Simulation summary

formula & space group & method & width of each of the two Ce³⁺ emission bands at 300 K [meV] \\
\hline
monoclinic C₂GdKO₆ & C2/c & a calculation of Ce³⁺'s light (r²SCAN+U ΔSCF and a learned potential's force constants) & 254 \\